According to r2SCAN+U, Mn4 O12 Sr3 (P$\bar{3}$m1) has a magnetization of 0.10 T and a P(E$_F$) of -96 %. At the r2SCAN meta-GGA level, Ni2Pt6Al (C2/m) shows a total magnetic moment per atom of 0.3 Bohr magnetons per atom. At the r2SCAN meta-GGA level, B2 Co5 Zr3 (P4/mbm) shows a total magnetic moment per atom of 0.3 Bohr magnetons per atom. At the r2SCAN+U level, Ba1 Mn1 O6 W1 (P312) shows a bulk modulus B$_0$ of 103 GPa. According to vdW-DF-C09, NiAs-type MgSe (+1% biaxial strain parallel to (0001)) has a cell volume per atom of 21 A^3/atom. According to r2SCAN+rVV10, RbSnGeTe3 (Cmcm) has an imaginary part of the interband dielectric function at 0.5 eV of 4.7, an imaginary part of the interband dielectric function at 0.75 eV of 1.7, an imaginary part of the interband dielectric function at 1 eV of 2.2, an imaginary part of the interband dielectric function at 1.25 eV of 6.8, an imaginary part of the interband dielectric function at 1.5 eV of 9.8 and an imaginary part of the interband dielectric function at 2 eV of 8.9. At the r2SCAN meta-GGA level, Ag1 Al2 Cu1 Se4 (I$\bar{4}$2m) shows an electron effective mass m* of 0.16 m_0. At the r2SCAN meta-GGA level, Bi3 Ga1 In2 (I$\bar{4}$m2) (fixed In$_2$GaSb$_3$ cell) shows an average DOS within approximately ±0.2 eV of the Fermi level of 0.042 states/eV per atom. According to r2SCAN meta-GGA, the (100) Al1 Hf5 Sn2 surface (I4/mcm) (top layer Hf, then Sn) has a workfunction of 4.3 eV. According to r2SCAN meta-GGA, Ca1 La2 O6 Ti1 (P2$_1$/c) has a frequency of the strongest IR mode of 346 cm⁻¹, an integrated IR intensity (strongest peak) of 1419 km/mol, an infrared intensity sum of 11797 km/mol and a highest LO frequency of the IR-active modes of 654 cm⁻¹. According to r2SCAN meta-GGA, Ag1 Au1 S4 V2 (P$\bar{3}$m1) has a shear modulus of 40.6 GPa, a modulus of elasticity of 104 GPa, a Poisson's coefficient ν of 0.28, a density of 6.41 g/cm^3, a K of 66.5 GPa and a universal anisotropy index A^U of 3.5. According to r2SCAN+U, perovskite KCoF$_3$ (Pm$\bar{3}$m) has a principal component of the electric field gradient at the potassium site of 0.082 ×10²¹ V/m², a η$_Q$(K) of 0.00, a K quadrupolar coupling constant C$_Q$ (absolute value) of 0.120 MHz, a maximum potassium nuclear quadrupole resonance (NQR) frequency of 0.060 MHz, a principal component of the electric field gradient at the cobalt site of 9.77 ×10²¹ V/m² and a η$_Q$(Co) of 0.00. At the r2SCAN meta-GGA level, Ba1 La1 Rh4 (F$\bar{4}$3m) shows a 5d-projected local density of states at the Fermi level per eV per barium atom of 0.21, a 5d-projected local density of states at the Fermi level per eV per lanthanum atom of 0.24, a 4f-projected local density of states at the Fermi level per eV per lanthanum atom of 0.046 and a 4d-projected local density of states at the Fermi level per eV per rhodium atom of 0.91. At the r2SCAN meta-GGA level, Ge3 Rh1 Sr1 (I4mm) (under an applied pressure of 2.5 GPa) shows a lowest ω$_{opt}$(Γ) (< 0 if imaginary) of 109.4 cm⁻¹. At the r2SCAN+U level, Ti4VO8 (P1) shows an effective mass m$_n$* for electrons 17° away from [011] of 1.8 m_0, an effective mass m$_n$* for electrons 16° away from [101] of 2.0 m_0 and an effective mass m$_n$* for electrons 2° away from [110] of 6.4 m_0. According to HSE06 hybrid DFT, Eu2 I2 Te1 (R$\bar{3}$m) has a theoretical smallest direct gap of 2.24 eV. At the r2SCAN with HSE06 band edges level, the ZrRh$_3$/AlN(10$\bar{1}$0) interface (remark: this method failed its lab check) shows a Schottky barrier height for electrons of 2.98 eV and a Schottky barrier height for holes of 2.63 eV. At the PET-OMAD-S+D3(BJ) (machine-learned potential) level, Ga4 In2 Se1 Te5 (Cm) shows an E$_f$ of -0.3 eV/atom. According to r2SCAN meta-GGA, Al9 Rh2 Y1 (I4$_1$/amd) has a Drude plasma energy ħΩ_p of 2.25 eV, a root-mean-square Fermi velocity of 3.12 ×10⁵ m/s, an interconnect figure of merit ρλ of 34.0 ×10⁻¹⁶ Ω m², a minimum plasma frequency of 1.94 eV, a largest principal plasma frequency of 2.77 eV and a best-axis ρλ of 24.0 ×10⁻¹⁶ Ω m². According to r2SCAN+rVV10 shifted to the HSE06 gap, AgPb4O4Cl (P4/n) has a n$_o$(589 nm) of 2.42 and a n (E ∥ c, λ = 589 nm) of 2.45. At the r2SCAN meta-GGA level, Hf2 Mg1 P3 (P$\bar{3}$m1) (remark: metallic, and in good metals electrons carry most of the heat) shows a bulk/shear modulus ratio of 1.56, a longitudinal sound velocity v$_L$ of 5.39 km s⁻¹, a transverse sound velocity of 3.17 km s⁻¹, a Debye-averaged speed of sound of 3.51 km s⁻¹, a θ$_{Debye}$ of 396 K and a minimum lattice thermal conductivity κ$_{min}$ of 0.94 W/(m·K). According to r2SCAN meta-GGA, a neutral interstitial Cu atom in Li2 Mn1 S4 Sc1 (P2/m) (32-atom cell, chemical potentials of the pure elements) has a defect formation energy of 0.1 eV. At the r2SCAN meta-GGA level, In3 Pd4 Sb1 Sn2 (P3m1) shows an E$_f$ of -0.4 eV/atom. At the r2SCAN meta-GGA level, Ag1 Zr7 (Fm$\bar{3}$m) shows an imaginary part of the interband dielectric function at 3 eV of 14 and an imaginary part of the interband dielectric function at 5 eV of 6.0. According to r2SCAN meta-GGA, Ag1 Bi1 Mo2 O8 (I$\bar{4}$) has a m$_h$* (ab plane) of 8.0 m_0 and a c-axis hole effective mass of 25 m_0. According to r2SCAN meta-GGA, rhombohedral BiFeO$_3$ has a cell volume per atom of 12 A^3/atom. Experimentally, it has a volume of 12.48 Å³/atom (diffraction). At the r2SCAN meta-GGA level, ordered La$_2$AgIn$_{0.5}$Al$_{0.5}$ (R$\bar{3}$m) shows a principal component of the electric field gradient at the aluminum site of -0.05 ×10²¹ V/m², a η$_Q$(Al) of 0.00, an Al quadrupolar coupling constant C$_Q$ (absolute value) of 0.163 MHz and a maximum aluminum nuclear quadrupole resonance (NQR) frequency of 0.049 MHz. At the r2SCAN meta-GGA level, cubic HgTe (F$\bar{4}$3m) (-0.5% [110] uniaxial strain) shows a density of 7.666 g/cm^3, a mean nearest-neighbour (NN) spacing of 2.847 Å, a minimum first-shell coordination distance d$_{min}$ of Te of 2.847 Å, a maximum distance from Te to its first-shell neighbors of 2.848 Å and an average transverse strain of 0.178 %. When unstrained HgTe (F-43m) is measured, the density is 8.079 g/cm³ (single crystal, 290 K). At the r2SCAN meta-GGA level, In7 Ir2 La1 (I4/mmm) (remark: metallic, and in good metals electrons carry most of the heat) shows a bulk/shear modulus ratio of 2.19, a longitudinal sound velocity v$_L$ of 3.78 km s⁻¹, a transverse sound velocity of 2.01 km s⁻¹, a Debye-averaged speed of sound of 2.25 km s⁻¹, a θ$_{Debye}$ of 233 K and a minimum lattice thermal conductivity κ$_{min}$ of 0.53 W/(m·K). At the DFT (PBEsol) level, F1 Sc1 Se1 (P6$_3$mc) shows a bulk modulus B$_0$ of 84 GPa. According to r2SCAN+rVV10, Ra4Cu2O4IBr (P2/m) has a Cu 3d PDOS per atom integrated over occupied states of 9.5, a Cu 3d-band center vs. VBM (occupied states) of -1.50 eV, an O 2p PDOS per atom integrated over occupied states of 5.4, an O 2p-band center vs. VBM (occupied states) of -2.53 eV, an I 5p PDOS per atom integrated over occupied states of 5.7 and an I 5p-band center vs. VBM (occupied states) of -2.86 eV. At the r2SCAN meta-GGA level, the Cu 2p core level of Cu2 O3 Sr1 (Cmmm) (reference: copper, in space group 225) (remark: Divalent Cu's line probably comes out about 2 eV too low, so even the shift's sign may be wrong) shows a core-level binding energy shift due to initial-state effects of -0.17 eV.